DFT results

[DFT (r2SCAN)] ZrNbCr [Imma]: net magnetization = 0.00 μB/atom
[r2SCAN+rVV10] SrCa2ZnN [P4/mmm]: net magnetization = 0.00 μB/atom
[DFT (r2SCAN)] Zr6FeSn2 [P-62m]: net magnetization = 0.00 μB/atom
[DFT (r2SCAN)] Ca4Sn4Te7Se [P4mm]: net magnetization = 0.00 μB/atom
[r2SCAN+U] Rb2HgNiF6 [Fm-3m]: net magnetization = 0.00 μB/atom
[optB86b-vdW] quaternary Heusler CrFeCoGa [F-43m] (remark: doubtful): net magnetization = 0.49 μB/atom; vs experimental value: saturation moment per atom 0.5175 μB (cubic quaternary Heusler, LiMgPdSn type, 8 K, magnetisation isotherm)
[DFT (LDA)] MnAl2 [P4/mmm]: net magnetization = 0.38 μB/atom
[hybrid DFT (HSE06)] Ni2F5 [C2/c]: net magnetization = 0.43 μB/atom
[DFT (r2SCAN)] Co3Ni5 [Cmmm]: net magnetization = 1.16 μB/atom
[rev-vdW-DF2] Al2Te5 [C2/m]: net magnetization = 0.00 μB/atom
[DFT (r2SCAN)] TlGeRuO6 [P312]: net magnetization = 0.00 μB/atom
[DFT (r2SCAN)] La2AuIn3 [Pmm2]: net magnetization = 0.07 μB/atom